Simulation summary

At the r2SCAN meta-GGA level, Co3 N1 Pd1 in Pm-3m, #221 shows an energy above the ground-state hull of 0.0 meV per atom, a crystal binding energy relative to isolated atoms of 4.63 eV atom⁻¹, an electronic DOS g(EF) of 0.77 per eV per atom, a bare linear specific-heat coefficient γb of 9.10 mJ/(mol K²) and a crystallographic density Dx of 9.06 g cm⁻³. According to r2SCAN meta-GGA, P1 Sb1 Zr2 in P6_3/mmc, #194 has an energy above the ground-state hull of 0.0 meV per atom, a crystal binding energy relative to isolated atoms of 5.62 eV atom⁻¹, an electronic DOS g(EF) of 0.25 per eV per atom, a bare linear specific-heat coefficient γb of 2.36 mJ/(mol K²), a crystallographic density Dx of 6.53 g cm⁻³ and a formation energy per atom including spin-orbit coupling of -1.290 eV atom⁻¹. According to r2SCAN, quasi-harmonic to first order, at constant pressure, with the electrons' part, if any, Sb4 Ta5 in I4/m, #87 has a r2SCAN isobaric heat capacity at 300 K of 220.5 J/(mol K). At the PBEsol+DMFT level, TaWMo2Co12 in P-6m2 (-1% biaxial strain in the (0001) plane) shows a Sommerfeld constant of 77.33 mJ/(mol K²). At the PBEsol+DMFT level, Ni4 Sb1 Zr1 in F-43m, #216 ((001)-plane biaxial strain: +2.4%, cell clamped out of plane) shows a Sommerfeld constant of 46.452 mJ/(mol K²). At the PBEsol+DMFT level, La2Pd2Au3 in C2/m (+1.5% biaxial strain in the (010) plane) shows a Sommerfeld constant of 6.489 mJ/(mol K²). According to r2SCAN meta-GGA, La1 Ni2 Si2 Y1 in P-3m1, #164 has an energy above the ground-state hull of 27 meV per atom, a crystal binding energy relative to isolated atoms of 5.22 eV atom⁻¹, an electronic DOS g(EF) of 0.81 per eV per atom, a bare linear specific-heat coefficient γb of 11.52 mJ/(mol K²) and a crystallographic density Dx of 5.76 g cm⁻³. According to r2SCAN meta-GGA, Cu1 Nb1 Ni1 in P-6m2, #187 has an energy above the ground-state hull of 50 meV per atom, a crystal binding energy relative to isolated atoms of 5.09 eV atom⁻¹, an electronic DOS g(EF) of 0.76 per eV per atom, a bare linear specific-heat coefficient γb of 5.37 mJ/(mol K²) and a crystallographic density Dx of 9.06 g cm⁻³. At the PBEsol+DMFT level, Cr2 N1 Ta1 in Cmmm, #65 shows a Sommerfeld constant of 9.276 mJ/(mol K²). At the PBEsol+DMFT level, L12 TiPt3 (-1% strain applied along the [001] axis) shows a Sommerfeld constant of 3.044 mJ/(mol K²). At the PBEsol+DMFT level, Rh2Ni3 in R-3m shows a Sommerfeld constant of 33.820 mJ/(mol K²). According to r2SCAN meta-GGA, MgAlF6 in Fm-3m has a Cv(50 K) of 30.4 J/(mol K), a Cv(100 K) of 78.4 J/(mol K), a Cv(200 K) of 136.8 J/(mol K), a Cv(298 K) of 164.0 J/(mol K), a Cv(600 K) of 188.8 J/(mol K) and a Cv(1000 K) of 195.2 J/(mol K). At the r2SCAN meta-GGA level, Ag1 Ca2 Ni1 in Amm2, #38 shows an energy above the ground-state hull of 89 meV per atom, a crystal binding energy relative to isolated atoms of 3.05 eV atom⁻¹, an electronic DOS g(EF) of 0.43 per eV per atom, a bare linear specific-heat coefficient γb of 4.12 mJ/(mol K²) and a crystallographic density Dx of 4.25 g cm⁻³. At the r2SCAN meta-GGA level, Al8 Ge1 Ir2 in C2/m, #12 shows an energy above the ground-state hull of 72 meV per atom, a crystal binding energy relative to isolated atoms of 4.74 eV atom⁻¹, an electronic DOS g(EF) of 0.24 per eV per atom, a bare linear specific-heat coefficient γb of 6.4 mJ/(mol K²), a crystallographic density Dx of 6.54 g cm⁻³ and a formation energy per atom including spin-orbit coupling of -0.478 eV atom⁻¹. At the a learned potential, harmonic, on a structure that the potential relaxed and DFT didn't level, (CH7N4)2(C3H2N8) in P2_1, #4 shows an ω_upper/ω_lower of the lowest phonon gap (MLIP, 1 if none) of 1.06, a zero-point energy from a machine-learned potential of 219.8 meV per atom and a MLIP vibrational entropy S_vib at 298 K of 392 J/(mol K). At the r2SCAN meta-GGA level, Ir6 Np1 U1 in P4/mmm, #123 shows an energy above the ground-state hull of 0.0 meV per atom, a crystal binding energy relative to isolated atoms of 7.19 eV atom⁻¹, an electronic DOS g(EF) of 0.57 per eV per atom, a bare linear specific-heat coefficient γb of 10.80 mJ/(mol K²), a crystallographic density Dx of 20.51 g cm⁻³ and a formation energy per atom including spin-orbit coupling of -0.667 eV atom⁻¹. At the r2SCAN meta-GGA level, Sn4 Ti6 Zr1 in R-3m, #166 shows an energy above the ground-state hull of 0.0 meV per atom, a crystal binding energy relative to isolated atoms of 4.70 eV atom⁻¹, an electronic DOS g(EF) of 0.58 per eV per atom, a bare linear specific-heat coefficient γb of 15.2 mJ/(mol K²), a crystallographic density Dx of 6.61 g cm⁻³ and a formation energy per atom including spin-orbit coupling of -0.447 eV atom⁻¹. At the PBEsol+DMFT level, Ti2TaAl3 in Cmmm shows a Sommerfeld constant of 10.308 mJ/(mol K²). According to r2SCAN+rVV10, harmonic, at constant volume, Ag2 In2 S5 Zn1 in C222_1, #20 has a harmonic vibrational heat capacity at 298 K calculated with r2SCAN of 229 J/(mol K). According to r2SCAN meta-GGA, La3 Ni8 Rh1 in R-3m, #166 has an energy above the ground-state hull of 16 meV per atom, a crystal binding energy relative to isolated atoms of 4.86 eV atom⁻¹, an electronic DOS g(EF) of 0.58 per eV per atom, a bare linear specific-heat coefficient γb of 16.4 mJ/(mol K²) and a crystallographic density Dx of 8.88 g cm⁻³. According to r2SCAN+rVV10, As1 Ba1 N1 in C2/m, #12 has an energy above the ground-state hull of 50 meV per atom, a crystal binding energy relative to isolated atoms of 4.22 eV atom⁻¹, an electronic DOS g(EF) of 0.43 per eV per atom, a bare linear specific-heat coefficient γb of 3.03 mJ/(mol K²) and a crystallographic density Dx of 4.75 g cm⁻³. According to PBEsol+DMFT, Ag1 Cu1 Pd4 in C2/m, #12 has a Sommerfeld constant of 13.428 mJ/(mol K²). According to r2SCAN meta-GGA, Mn1 Ru1 in Pm-3m, #221 has an energy above the ground-state hull of 0.0 meV per atom, a crystal binding energy relative to isolated atoms of 4.88 eV atom⁻¹, an electronic DOS g(EF) of 0.49 per eV per atom, a bare linear specific-heat coefficient γb of 2.28 mJ/(mol K²) and a crystallographic density Dx of 9.66 g cm⁻³. At the r2SCAN, quasi-harmonic to first order, at constant pressure, with the electrons' part, if any level, Mg1 S1 in F-43m, #216 shows a r2SCAN isobaric heat capacity at 300 K of 43.8 J/(mol K). Experimentally, Mg1 S1 (Fm-3m) has a heat capacity of 45.6 J/(mol K) (298.15 K, evaluated compilation).